Computed values

r2SCAN+D4 run on AuBiOTe [P4/nmm] finished: calculated energy gap = 0.23 eV
HSE06 hybrid DFT run on cesium calcium tribromide [Cmcm], (100) facet, 4.3 Å film finished: calculated energy gap = 5.39 eV
HSE06 hybrid DFT run on Hf1 Ir1 O56 Sc15 Si15 [C2] finished: calculated energy gap = 3.41 eV
HSE06 hybrid DFT run on B1 Ga1 N2 [P-4m2] finished: calculated energy gap = 4.41 eV
HSEsol run on barium platinum arsenide BaPt2As2 [I4/mmm] finished: calculated energy gap = 0.00 eV
r2SCAN+U run on KMn2F6 [Fm-3m] finished: calculated energy gap = 0.00 eV
r2SCAN meta-GGA run on La3CuZn intermetallic [Cmcm] finished: calculated energy gap = 0.00 eV
PBEsol0 run on calcium scandium tantalum oxide Ca2ScTaO6 [P4/mmm] finished: calculated energy gap = 3.91 eV
HSE06 hybrid DFT run on half-Heusler LuPtSb [F-43m] finished: calculated energy gap = 0.42 eV
r2SCAN meta-GGA run on LaZnAl3 intermetallic [I-4m2] finished: calculated energy gap = 0.00 eV
r2SCAN meta-GGA run on Ag1 Br1 H2 Si2 [P2_1/m] finished: calculated energy gap = 1.81 eV
HSE06+D3 run on Cl5 Ga1 H2 [P1] finished: calculated energy gap = 5.98 eV
r2SCAN meta-GGA run on Ge1 In1 Te2 [R-3m] finished: calculated energy gap = 0.00 eV
HSE06 hybrid DFT run on indium tin oxide In2SnO5 [Cmcm] finished: calculated energy gap = 2.92 eV
HSE06 hybrid DFT run on Cs2CN2 [C2/m] finished: calculated energy gap = 3.82 eV
LC-ωPBE run on beryllium mercury zinc selenide Be3Hg2ZnSe6 [P3m1] finished: calculated energy gap = 5.64 eV
r2SCAN+SOC run on yttrium aluminum carbide Y6Al2C [Fm-3m] finished: calculated energy gap = 0.00 eV
r2SCAN+rVV10 run on K2NdHoTe4 [P2/m] (remark: 4f levels left out) finished: calculated energy gap = 1.50 eV
HSE06 hybrid DFT run on Ir1 P3 Si3 [P2_1] finished: calculated energy gap = 2.03 eV; vs experimental value: Ir1 P3 Si3 (Cm): smallest direct gap 1.8 eV (powder, diffuse reflectance)
HSE06 hybrid DFT run on potassium calcium fluorocarbonate [P-6m2] finished: calculated energy gap = 6.17 eV
G0W0 with spin-orbit coupling run on SrTa2Sb2O9 [I4/mmm] finished: calculated energy gap = 3.01 eV
HSE06 hybrid DFT run on magnesium indium gallium selenide MgInGaSe4 [I-4] finished: calculated energy gap = 2.52 eV
HSE06 hybrid DFT run on As2 Sb1 Sn4 [Fmm2] finished: calculated energy gap = 0.00 eV
DD-r2SCANH with spin-orbit coupling run on CdZnSi2As2P2 [P1] finished: calculated energy gap = 1.97 eV